Simulation summary

palladous bromide (PdBr2) (space group C2/c, no. 15); r2SCAN+rVV10; energy above hull 21 meV/atom; cohesive energy 2.85 eV/atom; density 5.50 g/cm³; vs lab value: PdBr2 (P21/c): cohesive energy = 2.47 eV per atom (heats of formation); PdBr2 (monoclinic, P21/c): density = 5.173 g/cm³ (289 K)
Pd6InSb (space group P-6m2, no. 187); r2SCAN; theoretical band gap 0.00 eV
tetragonal yttrium sulfofluoride, CB electrons; r2SCAN + spin-orbit coupling; Seebeck coefficient at 600 K (doping 1e+18 per cm³) -483 μV/K; Seebeck coefficient at 600 K (doping 1e+19 per cm³) -287 μV/K; Seebeck coefficient at 600 K (doping 1e+20 per cm³) -116 μV/K
GdVO4 (space group I41/amd); LDA+U; magnetic moment 1.17 μB per atom
nickel gallium oxide (NiGa2O4) (space group Imma, no. 74); r2SCAN+U; nearest neighbours (Ga–O) 1.86 Å; nearest neighbours (Ni–O) 2.04 Å
Ni3Ag6InSb (space group Cm, no. 8), +1% uniaxial strain along [010], other dimensions held; SOGGA; density of states within about 0.4 eV of the Fermi level 0.553 states/eV per atom
α-GaO(OH) (space group Pnma); HSE06; formation energy -1.63 eV per atom; vs lab value: formation enthalpy = -705.1 kJ/mol (powder, from solubility measurements and heat-capacity entropy)
tetragonal zirconium germanate (112)/cubic rubidium hexachlorotellurate (111) heterointerface, lattice match 2; r2SCAN+rVV10 with HSE06 band edges; valence offset (film less substrate) -1.29 eV; conduction offset (film less substrate) 1.46 eV
Sr4AlTaO8 (101) surface (space group Cmmm, no. 65), Sr4AlTaO8-terminated, with Sr4AlTaO8 beneath; r2SCAN; surface energy 1.25 J/m²
BaBiSbO6 (space group P-31c, no. 163), at 300 K; r2SCAN; frequency below which heat is carried (50%) 54 cm-1; frequency below which heat is carried (90%) 211 cm-1
LaAu2Al3 (space group P6/mmm); r2SCAN; states at the Fermi level per eV per atom of its element (La 5d) 0.50; states at the Fermi level per eV per atom of its element (La 4f) 0.10; states at the Fermi level per eV per atom of its element (Au 5d) 0.055; states at the Fermi level per eV per atom of its element (Al 3p) 0.20
SrLaAgTeSe2 (space group Cmcm, no. 63); r2SCAN+rVV10 (remark: elastically unstable); elastic constant (C44) -10.3 GPa; elastic constant (C55) 22.1 GPa; elastic constant (C66) 27.2 GPa
Ga3AlP4 (space group I-42m, no. 121); r2SCAN; energy above hull 3 meV/atom; cohesive energy 3.78 eV/atom; density 3.67 g/cm³
Ti3PbO (space group Pm-3m, no. 221); r2SCAN; bulk modulus 118 GPa
Cs2PbPuO6 (space group C2/m, no. 12); r2SCAN; nearest neighbours (Pu–O) 1.90 Å; nearest neighbours (Pb–O) 2.05 Å; nearest neighbours (Cs–O) 3.07 Å
Cd3HgZn2Te6 (space group Cm, no. 8), +3% biaxial strain in the (100) plane; PBEsol; lowest optical phonon at the zone centre (negative if imaginary) 26.79 cm⁻¹
Pb2Cd2S3Se (space group R-3m), +1.2% shear strain between [1-100] and [0001]; HSE06; theoretical smallest direct gap 1.409 eV; energy relative to the unstrained cell 0.351 meV/atom; shear stress 0.393 GPa
MgV2O5 (space group Cmcm); r2SCAN+U; formation energy -2.63 eV per atom
NaTlCu2F8 (space group I422, no. 97); HSE06; sizes of the largest moments within atomic spheres (Cu) 0.81 μB
Pb2SnI6 (space group C2/m, no. 12); r2SCAN+rVV10; formation energy -0.94 eV per atom
Cd2ZnTe3 (space group P3m1, no. 156); CHGNet 0.3.0 (machine-learned potential); lowest optical phonon at the zone centre (negative if imaginary) 10.86 cm⁻¹
C10H12Co2N2O10 (space group P2_1/c, no. 14); HSE06; theoretical band gap 3.50 eV
MgAg2SnTe4 (space group Fmm2, no. 42); v2-sregTM; theoretical band gap 0.38 eV
Fm-3m ThP(100) on Pnma PbCl2(100); r2SCAN+rVV10 with HSE06 band edges (remark: this method failed a lab check: a barrier's change between two metals on one substrate); hole barrier 3.65 eV